Computed values

In experiments on NaB15 (Imma), a = 5.847, b = 10.298, c = 8.415 Å (diffraction, on the paper's own axes). With r²SCAN+D4, we obtain for orthorhombic NaB₁₅ (Imma, #74) a cell parameter a of 5.821 Å, a unit-cell edge length b of 10.238 Å and a cell parameter along the c axis of 8.401 Å.